α-germanium nitride, at 300 kelvin; r²SCAN; phonon frequency below which 50% of the heat is carried for a grain size of 100 nm: 121 cm-1; phonon frequency below which 90% of the heat is carried for a grain size of 100 nm: 292 cm-1
Sc2NbAlB8 (P6/mmm, #191); r²SCAN; K_0: 219 GPa
V2O5 (C2/m); HSE; theoretical direct band gap: 3.31 eV; theoretical E_g (with SOC): 3.14 eV; vs measured: V2O5 (Pmmn): smallest direct gap = 2.3 eV (powder, diffuse reflectance), band gap = 2.23 eV
P213 RuSi(100) on I4/mmm Ca4P2O(001); r2SCAN+rVV10; work of interfacial separation: 2.57 J m⁻²; shortest film–substrate distance: 2.37 Å; interface dipole Δ: 1.70 eV
AgZn2InTe4 (I-42m), at 300 K; r2SCAN+rVV10; phonon frequency below which 50% of the heat is carried for a grain size of 100 nm: 36 cm-1; phonon frequency below which 90% of the heat is carried for a grain size of 100 nm: 89 cm-1
Ir2Pt (P-3m1, #164), Ni(Pt) defect, 1 in every 9 substituted; GGA-PBEsol; mean density of states in a window of roughly ±0.4 eV centred on E_F: 1.167 states/eV per atom
Sr4Ti3O10 (I4/mmm, #139); r²SCAN; average longitudinal optical (LO) phonon energy: 79 meV
dicalcium ruthenate (Pbca, #61); r²SCAN; mean onsite force constant of the calcium atoms: 136 N/m; mean onsite force constant of the ruthenium atoms: 466 N/m; mean onsite force constant of the oxygen atoms: 178 N/m